Computed values

AlB2-type TaB2 (space group P6/mmm)
functional: PET-OMAD-S (machine-learned potential)
lowest optical-branch frequency at the BZ center (negative for an imaginary mode): 388.9 cm⁻¹
average linear thermal expansion coefficient at 300 K: 8.448 ×10⁻⁶ K⁻¹
CTE perpendicular to c at 300 K: -3.710 ×10⁻⁶ K⁻¹
linear expansion coefficient α_∥c at 300 K: 32.77 ×10⁻⁶ K⁻¹
macroscopic Grüneisen parameter at 300 K: 2.196
heat capacity at constant pressure (300 K): 51.12 J/(mol K)
lab value: linear thermal expansion coefficient 8.4 10⁻⁶/K (293 to 1923 K), linear thermal expansion coefficient 5.85 10⁻⁶/K (polycrystal, in the basal plane, 298 to 1023 K, high-temperature X-ray diffraction), linear thermal expansion coefficient 7.14 10⁻⁶/K (along c, 300 to 1000 K, X-ray diffraction), heat capacity 48.12 J/(mol K) (AlB2 type)

MgGeSe3 (space group R-3, #148)
functional: PBEsol
lowest optical-branch frequency at the BZ center (negative for an imaginary mode): 67.71 cm⁻¹
average linear thermal expansion coefficient at 300 K: 12.81 ×10⁻⁶ K⁻¹
macroscopic Grüneisen parameter at 300 K: 1.328
heat capacity at constant pressure (300 K): 120.45 J/(mol K)
entropy at 298.15 K: 179.25 J/(mol K)

TiNbC2 (space group P4/mmm, #123)
functional: PBEsol
lowest optical-branch frequency at the BZ center (negative for an imaginary mode): 264.1 cm⁻¹
average linear thermal expansion coefficient at 300 K: 5.475 ×10⁻⁶ K⁻¹
CTE perpendicular to c at 300 K: 5.604 ×10⁻⁶ K⁻¹
linear expansion coefficient α_∥c at 300 K: 5.218 ×10⁻⁶ K⁻¹
macroscopic Grüneisen parameter at 300 K: 1.717
heat capacity at constant pressure (300 K): 72.20 J/(mol K)

GaBP2 (space group R3m, #160)
functional: PBEsol
lowest optical-branch frequency at the BZ center (negative for an imaginary mode): 122.7 cm⁻¹
average linear thermal expansion coefficient at 300 K: 4.873 ×10⁻⁶ K⁻¹
CTE perpendicular to c at 300 K: 5.464 ×10⁻⁶ K⁻¹
linear expansion coefficient α_∥c at 300 K: 3.691 ×10⁻⁶ K⁻¹
macroscopic Grüneisen parameter at 300 K: 0.791
heat capacity at constant pressure (300 K): 77.16 J/(mol K)

antifluorite Rb2Se
functional: PBEsol
lowest optical-branch frequency at the BZ center (negative for an imaginary mode): 77.87 cm⁻¹
average linear thermal expansion coefficient at 300 K: 28.29 ×10⁻⁶ K⁻¹
macroscopic Grüneisen parameter at 300 K: 1.348
heat capacity at constant pressure (300 K): 76.47 J/(mol K)
entropy at 298.15 K: 155.91 J/(mol K)
lab value: heat capacity 74.7 J/(mol K) (powder, 298.15 K, from fit to data at 310-800 K, differential scanning calorimetry)

NbO (space group Pm-3m), at 6 GPa
functional: PBEsol
lowest optical-branch frequency at the BZ center (negative for an imaginary mode): 171.5 cm⁻¹
average linear thermal expansion coefficient at 300 K: 4.168 ×10⁻⁶ K⁻¹
macroscopic Grüneisen parameter at 300 K: 1.329
heat capacity at constant pressure (300 K): 39.76 J/(mol K)
entropy at 298.15 K: 38.36 J/(mol K)
lab value: NbO (Pm-3m) at ambient pressure: linear thermal expansion coefficient 4.8 10⁻⁶/K (295 to 1123 K, quoted in a table), heat capacity 9.86 cal/(mol K) (298 K); NbO (cubic, Pm-3m) at ambient pressure: standard entropy 48 J/(mol K) (298 K)

CuAu-I Ga0.5Al0.5As
functional: PET-OMAD-S (machine-learned potential)
lowest optical-branch frequency at the BZ center (negative for an imaginary mode): 78.61 cm⁻¹
average linear thermal expansion coefficient at 300 K: 4.869 ×10⁻⁶ K⁻¹
macroscopic Grüneisen parameter at 300 K: 0.576
heat capacity at constant pressure (300 K): 45.64 J/(mol K)
entropy at 298.15 K: 62.28 J/(mol K)

L11 PtCu (space group R-3m, #166)
functional: PBEsol
lowest optical-branch frequency at the BZ center (negative for an imaginary mode): 113.7 cm⁻¹
average linear thermal expansion coefficient at 300 K: 9.867 ×10⁻⁶ K⁻¹
CTE perpendicular to c at 300 K: 7.752 ×10⁻⁶ K⁻¹
linear expansion coefficient α_∥c at 300 K: 14.10 ×10⁻⁶ K⁻¹
macroscopic Grüneisen parameter at 300 K: 2.272
heat capacity at constant pressure (300 K): 49.28 J/(mol K)